We ran DFT (PBE) on Ta4N5 [I4/m] and found that its average volume per atom is 11.3 Å3/atom.
When Li2ZnSi4 [I-4] is calculated with r2SCAN meta-GGA, the average volume per atom is 16.4 Å3/atom.
When AlBPSb [P3m1] is calculated with DFT-LDA, the average volume per atom is 18.9 Å3/atom.
We ran r2SCAN meta-GGA on CdRh2O4 [Fd-3m] and found that its average volume per atom is 12.2 Å3/atom.
When Ag [Fm-3m] (+1.5% biaxial strain in the (001) plane) is calculated with PBEsol+SOC (remark: doubtful: the k-mesh, or the interpolation on it, may be too coarse), the average volume per atom is 16.7 Å3/atom. As measured, unstrained Ag (Fm-3m) has a volume of 16.87 Å³/atom (diffraction).
When CoBO3 [R-3c] is calculated with r2SCAN meta-GGA, the average volume per atom is 7.8 Å3/atom.
When Zr2TiP2Br2 [R-3m] is calculated with r²SCAN+rVV10, the average volume per atom is 20.5 Å3/atom.
When Ca5SnSb2 [I4/mcm] is calculated with DFT (PBEsol), the average volume per atom is 29.4 Å3/atom.